When BaC8N8Pt2Rb2 (P4/mmm) is measured, the volume is 20.13 Å³/atom (298 K, diffraction). BaC8N8Pt2Rb2 (space group P4/mmm, No. 123) was studied in r2SCAN, where its mean atomic volume equals 20.3 Å³/atom. Experiment gives Ta2O5 (Amm2) a band gap of 4.0 eV (powder, diffuse reflectance). Experiment gives Ta2O5 (phase not stated) a band gap of 3.9 eV. B-tantalum pentoxide was studied in HSE06, where its calculated minimum direct energy gap equals 4.94 eV and its calculated band gap including spin-orbit coupling equals 4.70 eV. Within PET-MAD-S 1.6 (machine-learned potential), CdO8Sn3Zn (space group Cm, No. 8) (under uniaxial strain of +1% in the [010] direction) is found to have an E_strain of 0.900 meV/atom and an axial stress under uniaxial loading (tensile positive) of 2.256 GPa. BiCdO3 (space group R3) was studied in r2SCAN, where its average frequency weighted by the Bi partial VDOS equals 126 1/cm, its average frequency weighted by the Cd partial VDOS equals 121 1/cm and its average frequency weighted by the O partial VDOS equals 356 1/cm. Within r2SCAN, the (100) surface of Mo5Al22 (space group Fdd2) (ending in MoAl2 (out of MoAl5) over Al (out of MoAl2), Al (out of MoAl5), half a plane of Al, Al, Mo (out of MoAl), Al, Al (out of MoAl), half a plane of Al, MoAl4 (out of MoAl5), MoAl (out of MoAl2), 3 Al (out of MoAl5) and 2 Al) is found to have a surface energy per unit area of 1.81 J m-2. Within r2SCAN+rVV10, C6H6CuIN2O (space group P2_1/c, No. 14) is found to have an electron DOS effective mass of 6.9 m₀, an effective density of states in the conduction band at room temperature of 4.6e+20 cm⁻³, a spacing of the two lowest CBs of 0.00 eV, a m_h of 1.3 m₀, an effective hole mass for density of states calculations of 3.4 m₀ and an effective density of states in the valence band at room temperature of 1.6e+20 cm⁻³. CuPbPuS3 (space group P2_1/m, No. 11) was studied in r2SCAN, where its V_zz at the Pb nucleus equals -10.2 ×10²¹ V/m², its electric field gradient asymmetry η at the lead nucleus equals 0.32, its V_zz at the Cu nucleus equals -1.16 ×10²¹ V/m², its electric field gradient asymmetry η at the copper nucleus equals 0.64, its magnitude of the Cu quadrupole coupling constant equals 6.15 MHz and its frequency of the uppermost Cu NQR line equals 3.28 MHz. Within r2SCAN with HSE06 band edges, a F-on-O substitution (FO) in orthorhombic O5TiY2 (Wyckoff 4c, x = 0.49, y = 0.25, z = 0.11, in the chemical potential limit that most favors the defect) (remark: further charges may be stable) is found to have a midgap formation energy of -1.13 eV. Within r2SCAN+SOC, FeI4Li (space group P-42c, No. 112) is found to have an orbital moment of Fe for c-axis magnetisation of 0.112 μ_B and an orbital magnetic moment of iron with spins along the a axis of 0.116 μ_B. Within r2SCAN+U, CuFeNa2O4 (space group P2/m, No. 10) is found to have a V_zz at the Cu nucleus of -1.11 ×10²¹ V/m², an electric field gradient asymmetry η at the copper nucleus of 0.33, a magnitude of the Cu quadrupole coupling constant of 5.92 MHz, a frequency of the uppermost Cu NQR line of 3.01 MHz, a V_zz at the Fe nucleus of 2.38 ×10²¹ V/m² and an electric field gradient asymmetry η at the iron nucleus of 0.02. Within r2SCAN+rVV10, Cl6CuPt (space group C2/m, No. 12) is found to have an unsigned on-site spin magnetic moment (Cu, w/ SOC) of 0.56 μ_B. Ir3MgO24S6 (space group R3, No. 146) was studied in r2SCAN, where its Bader partial charge averaged over Mg sites equals 1.80 e, its Bader partial charge averaged over Ir sites equals 1.78 e, its Bader partial charge averaged over S sites equals 4.09 e and its Bader partial charge averaged over O sites equals -1.32 e.